Reported measurements

Researchers measured YbSbPt (half-Heusler MgAgAs type, F-43m, 12 atoms per cell, single crystal, X-ray diffraction) and found that its conventional cell volume is 269.9 Å³.
When Ce4Si3S12 (rhombohedral, R3c, hexagonal axes, Z = 6) is measured, the conventional cell volume is 2522 Å³.
Researchers measured Ba4NaAl2B8Br3O18 (P42nm, 72 atoms per cell, 296 K, diffraction) and found that its conventional cell volume is 1006 Å³.
When KLiH4S2N2O6 (P21, Z = 2, diffraction) is measured, the conventional cell volume is 377.1 Å³.
Researchers measured Co2CrAl (Heusler, Fm-3m, Z = 4) and found that its conventional cell volume is 187.8 Å³.
When SrC2 (C11, CaC2 type, I4/mmm, Z = 2) is measured, the conventional cell volume is 112.3 Å³.
Researchers measured Mg3Al2(SiO4)3 (pyrope, Ia-3d, 160 atoms per cell) and found that its conventional cell volume is 1505 Å³.
When NaZn4As3 (R-3m, hexagonal axes, 24 atoms per cell, 200 K, diffraction) is measured, the conventional cell volume is 494.7 Å³.
Researchers measured MnTe2 (pyrite type, Pa-3, 12 atoms per cell) and found that its conventional cell volume is 336 Å³.
Researchers measured Nb3B3C (Cmcm, Z = 4, diffraction) and found that its conventional cell volume is 293.2 Å³.
When Dy2S3 (Pnma, Z = 4, 295 K, powder X-ray diffraction) is measured, the conventional cell volume is 427.5 Å³.
When DyMo6Se8 (rhombohedral, R-3, 45 atoms per cell, hexagonal axes) is measured, the conventional cell volume is 903.7 Å³.
When RbTbP4O12 (P21/c, Z = 4, 298 K, diffraction) is measured, the conventional cell volume is 967.7 Å³.
When PrZn (CsCl type (B2), Pm-3m, 2 atoms per cell) is measured, the conventional cell volume is 49.84 Å³.
When K3Nd3P4S16 (C2/c, Z = 4, 220 K, diffraction) is measured, the conventional cell volume is 2758 Å³.
Researchers measured HoMnO3 (hexagonal, LuMnO3 type, P63cm, Z = 6, 298 K, cooled from 1100 °C, X-ray diffraction) and found that its conventional cell volume is 372.4 Å³.
Researchers measured NaVO3 (Pnma, Z = 4, diffraction) and found that its conventional cell volume is 276.9 Å³.
When La5CoRe3O16 (P-1, 25 atoms per cell, diffraction) is measured, the conventional cell volume is 323.6 Å³.
Researchers measured C3H7O2NS (P21/c, 56 atoms per cell, 298 K, diffraction) and found that its conventional cell volume is 558.4 Å³.
When Pt3Zr (hexagonal, P63/mmc, 16 atoms per cell, X-ray diffraction) is measured, the conventional cell volume is 253.1 Å³.
When Ca5P12Rh19 (P-62m, 36 atoms per cell, diffraction) is measured, the conventional cell volume is 533.1 Å³.
When Rb2AgI3 (Pnma, 24 atoms per cell, diffraction) is measured, the conventional cell volume is 1006 Å³.
When RbAuS (Cmcm, Z = 4, diffraction) is measured, the conventional cell volume is 355.5 Å³.
Researchers measured NaNbO3 (E2_1 (perovskite type), Pm-3m, 5 atoms per cell, listed as cubic, diffraction) and found that its conventional cell volume is 59.32 Å³.
Researchers measured Eu2PBr (anti-NaFeO2 type, R-3m, hexagonal axes, Z = 3) and found that its conventional cell volume is 364.7 Å³.
When B13C2 (R-3m, hexagonal axes, 45 atoms per cell) is measured, the conventional cell volume is 339.4 Å³.
When TlSr2CaCu2O7 (tetragonal, P4/mmm, Z = 1) is measured, the conventional cell volume is 173.5 Å³.
Researchers measured K2BeC4O8 (Pnma, 60 atoms per cell, diffraction) and found that its conventional cell volume is 788.5 Å³.
When C13H5F4 (P-1, Z = 2, 120 K, diffraction) is measured, the conventional cell volume is 476.9 Å³.
Researchers measured TlCu2P2O7 (Pbca, Z = 8, diffraction) and found that its conventional cell volume is 1339 Å³.
Researchers measured Tm2Mn2O7 (Fd-3m, Z = 8) and found that its conventional cell volume is 956.3 Å³.
Researchers measured LuH2 (cubic fluorite-type, Fm-3m, Z = 4, powder) and found that its conventional cell volume is 127.5 Å³.